Computed values

crystal  space group  system  functional  remark  computed E_gap [eV]  experiment
Cu₂CdSnTe₄ (copper cadmium tin telluride)  #121  +2.25% [100] uniaxial strain, lateral dimensions fixed  DFT-HSE06  -  0.65  -
DyGaI₃Br  #14  -  DFT-HSE06  4f levels left out  3.08  -
Pt-Co-Ni compound Pt₂CoNi  #12  -  DFT (LDA)  -  0.00  -
Bi2Pd(SeO3)4  P21/c  -  DFT-HSE06  -  3.87  band gap 2.06 eV (powder, diffuse reflectance absorption edge)
C₁₈H₁₀F₃NO₆S₄  #2  at 3 GPa  M06-HF  -  6.60  -
HgZn₂Si₃As₆  #24  -  DD-RSH-CAM with spin-orbit coupling  -  1.46  -
FePtAs₆ (iron platinum arsenide)  #12  -  DFT-HSE06  -  0.27  -
V5Ru2Fe  I4/mmm  -  HISS  -  0.00  -
Mg6MnN5  P63/mcm  -  DFT-r2SCAN  -  1.67  -
NaUSn2S6  R3  -  DFT-HSE06  -  0.92  -
SnTe₂ (tin telluride)  #139  -  DFT-HSE06  -  0.00  -
Mn-Ni-Ga compound MnNiGa  #194  -  PBEsol+DMFT  -  0.00  -